First-principles data

potassium metaarsenate (space group P-1, #2) was studied in r2SCAN+SOC, where its SOC-induced valence-band spin splitting equals 0.00 meV, its k-linear spin-splitting coefficient of the valence band equals 0.00 eV Å, its spin-splitting energy ΔE (CB) equals 0.00 meV and its conduction band spin splitting parameter αc equals 0.00 eV Å.
zinc tin nitride (space group P-4m2, #115) was studied in HSE06, where its theoretical energy gap equals 1.1 eV.
Within r2SCAN, MgIn8Ga2 (space group Cmmm, #65) is found to have a modulus of the gallium nuclear quadrupole coupling e²Qq/h of 5.04 MHz and a maximum gallium nuclear quadrupole resonance (NQR) frequency of 2.54 MHz.
Within vdW-DF2, chromium aluminum carbide MAX phase is found to have an isotropic modulus of rigidity of 113 GPa, an isotropic Young's modulus of 271 GPa, an isotropic Poisson's ratio of 0.201, an elastic stiffness coefficient c11 of 293 GPa, an elastic stiffness coefficient c12 of 60.0 GPa and an elastic stiffness coefficient c13 of 86.8 GPa. Measurements on it find a shear modulus of 116 GPa (211 MAX phase), a Young's modulus of 288 GPa and a Poisson's ratio of 0.2.
Within r2SCAN, Ti4Mo2In3C3 (space group C2/c) is found to have a mean Bader charge on titanium atoms of 1.47 e, a mean Bader charge on molybdenum atoms of 0.73 e, a mean Bader charge on indium atoms of -0.60 e and a mean Bader charge on carbon atoms of -1.86 e.
Within r2SCAN+U, Ni3B7O13I (space group F-43c) is found to have a CBM effective mass of 15.00 m₀.
Within HSE06, Li2CdTiO4 (space group Pmn21, #31) is found to have a magnetization M of 0.0 μB per atom.
Within HSE06, RaSrN4 (space group C2, #5) is found to have a highest N on-site moment magnitude within atom-centered spheres of 0.28 Bohr magnetons.
Within r2SCAN, TiFeRuSi (space group F-43m, #216) is found to have a highest polar longitudinal optical phonon frequency of 407 cm⁻¹.
Hole transport in BaAl2Te4 (space group P4/nbm, #125) was studied in HSE06+SOC, where its thermoelectric power at room temperature and a carrier density of 1e+18 cm⁻³ equals 472 μV/K, its thermoelectric power at room temperature and a carrier density of 1e+19 cm⁻³ equals 284 μV/K and its thermoelectric power at room temperature and a carrier density of 1e+20 cm⁻³ equals 142 μV/K.
HfSnO4 (space group P2/c, #13) (temperature: 300) was studied in HSE06, where its component of the lattice thermal conductivity tensor along c at room temperature (DFT-HSE06, BTE) equals 18.44 W m⁻¹ K⁻¹.
Within r2SCAN+rVV10, PdVSe4 (space group Cm) is found to have a spontaneous magnetization of 0.090 T and a spin polarization ratio at the Fermi level of 22 %.